CaNb2F12 [C2] was studied in r2SCAN+rVV10, where its bulk elastic modulus equals 18 GPa.

Within r²SCAN, tetragonal Ca2AgZn4Ge3 [No. 115] is found to have a C11 of 122 GPa, a C12 of 32.3 GPa, a C13 of 48.2 GPa, a C33 of 138 GPa, a C44 of 35.9 GPa and a C66 of 28.2 GPa.

Within r²SCAN, monoclinic Ca5EuMn2N6 [No. 6] is found to have a total magnetic moment per atom of 0.79 μ_B/atom.

Within r2SCAN+rVV10 with HSE06 band edges, Fm-3m LiH(100) contacted by Cmcm FeAl6(001) (remark: this method failed a lab check: a barrier's change between two metals on one substrate) is found to have an n-SBH of 1.55 eV and a p-SBH of 2.41 eV.

In the lab, Ba(ClO4)2 (Fddd) shows a volume of 13.84 Å³/atom (298 K, diffraction). Within r2SCAN+rVV10, orthorhombic Ba(ClO4)2 [No. 70] is found to have a volume per atom of 13.6 Å^3/atom.

Within r2SCAN+rVV10, orthorhombic FeZr6Cl14 [No. 64] is found to have a C11 of 47.1 GPa, a C12 of 9.8 GPa, a C13 of 17.0 GPa, a C22 of 40.5 GPa, a C23 of 21.2 GPa and a C33 of 40.6 GPa.

hexagonal Ni2NbSb [No. 194] was studied in r²SCAN, where its optical dielectric constant (real part, 633 nm) equals 17 and its ε_2 at 633 nm equals 27.

monoclinic La6As2SbBiP2 [No. 12] was studied in BEEF-vdW (remark: doubtful: it includes the strain energy of another functional's geometry), where its formation energy from the elements equals -1.38 eV/atom.

orthorhombic Y2Pt3Ga5 [No. 36] was studied in r²SCAN, where its average Y Bader charge equals 1.74 e, its average Pt Bader charge equals -1.61 e and its average Ga Bader charge equals 0.27 e.

Within HSE, orthorhombic Cu3TaTe2Se2 [No. 35] is found to have a calculated band gap of 1.82 eV.

Within r²SCAN, monoclinic BaPd2F8 [No. 12] is found to have an EFG V_zz (Ba) of 8.41 ×10²¹ V/m², an EFG asymmetry parameter η at the Ba site of 0.93, an absolute value of the nuclear quadrupole coupling constant of barium of 48.0 MHz and a highest Ba NQR frequency of 27.3 MHz.

Within HSE, a vacancy on the magnesium sublattice in monoclinic Mg2Si2As3P [No. 5] (remark: further charges may be stable) is found to have a charge-state transition level (+/2+) referenced to the VBM of 0.14 eV, a charge-state transition level (+/2+) under the CBM of 1.69 eV, a charge-state transition level (0/+) referenced to the VBM of 0.22 eV, a charge-state transition level (0/+) under the CBM of 1.62 eV, a charge-state transition level (-/0) referenced to the VBM of 0.42 eV and a charge-state transition level (-/0) under the CBM of 1.41 eV.